Simulation summary

amorphous Hf0.5Lu0.3La0.12Si0.08O1.79 by r2SCAN+rVV10 (remark: a learned potential made the glass) => harmonic heat capacity (500 K) 0.329 J/(g K), harmonic heat capacity (600 K) 0.340 J/(g K)
Sr6Te3Se2S in C2/m, No. 12 by r2SCAN+rVV10 => elastic constant (C46) -5.6 GPa
Li4PtTiO6 in C2, No. 5 by r2SCAN => electrons per atom (filled shells, Pt 5d) 7.7, band centre from the valence band top (filled shells, Pt 5d) -3.76 eV, electrons per atom (filled shells, Ti 3d) 2.0, band centre from the valence band top (filled shells, Ti 3d) -3.98 eV, electrons per atom (filled shells, O 2p) 5.1, band centre from the valence band top (filled shells, O 2p) -3.14 eV
marcasite-type CuSe2(010)/tetragonal SnO2(101) interface by r2SCAN+rVV10 => shortest distance across 1.83 Å, interface dipole -0.821 eV
Ni0.375Mg0.625MoO4 in P2/c, No. 13, random alloy by r2SCAN+U => interaction parameter 0.021 eV per shared site, density 5.06 g/cm³, volume above Vegard's law 0.0 %
ScHf5Nb2Mn11 in Pm, No. 6, double counting: fixed, bands: r2scan, kelvin: 600 by r2SCAN+DMFT at 600 K with a fixed double counting, paramagnetic => paramagnet's gap by DMFT 0.0 eV, paramagnet's largest lasting local moment along one axis by DMFT 1.12 μB, largest instantaneous local moment along one axis by DMFT 2.35 μB
CaPd3V4O12 in R-3, No. 148 by r2SCAN+U => wavelength (dip in reflectance) 440 nm, reflectance (dip in reflectance) 25 %
Ru, (0001)-plane biaxial strain: -0.8% by HSE06 => volume 13.1 Å³ per atom [experiment: unstrained Ru (P63/mmc): volume 13.57 Å³/atom (diffraction)]